At the PBE level, ScAlN2 (P-4m2, #115) shows a hole mass (harmonic mean over directions) of 1.938 m_e.

At the an optimally tuned hybrid (PBE-based, with a spin-orbit correction) level, Na4MoO4(SO4) (F222, #22) shows a calculated excess of the least direct gap over the band gap, by the optimally tuned hybrid of 0.04 eV.

At the r²SCAN+rVV10 level, ThSb2 (P4/nmm, #129) shows a density of 8.94 g/cm³, an energy above competing phases of -65 meV/atom, a cohesive energy of 4.91 eV/atom and a states at Fermi level of 0.34 per eV per atom.

According to r2SCAN, Ba2Pd2Pb (Immm) has a net moment of 0.0 μB per atom.

According to PBE, Gd2GaAsS2 (P-3m1) has an energy of formation of -1.4 eV per atom.

According to PET-OMat-S+D3(BJ) (machine-learned potential), rock-salt BaS (Fm-3m, #225) (-1.5% equibiaxial strain in (111)) has an energy relative to the unstrained cell of 3.130 meV/atom and a mean in-plane stress, positive in tension of -1.050 GPa.

According to r2SCAN, Tm3Pd4Ge4 (Immm) has a volume of 18 Å³ per atom. Experimentally, Tm3Pd4Ge4 (Immm) has a volume of 18.25 Å³/atom (diffraction).

According to HSE06, ZnTeO3 (P21/c) has a calculated least direct gap of 4.94 eV.

At the HSE (33% exact exchange) defect and phase energies with PBEsol corrections in mass action level, GaAs with Zn impurities at 10^18.7 cm⁻³, grown at 800 °C under conditions corresponding to 0.3 on a scale from anion-poor (0) to anion-rich (1) shows a supersaturation of -0.470 eV.

According to a calculation of effective masses (r²SCAN on HSE06+D3's structure, without spin-orbit coupling), Zn2SeBr2 (Cmc21, #36) (remark: or more) has a hole mass in the heaviest direction of 50 mₑ.

At the LDA (charged gate) level, CH3|Si1Ge1|F at +1% strain with 18×10¹² holes per cm² shows a gate voltage of -0.606 V and a capacitance-equivalent thickness of 1.71 nm.

According to r2SCAN, Ca3(BH4)3As (P-43m, #215) has an energy of formation of -0.6 eV per atom.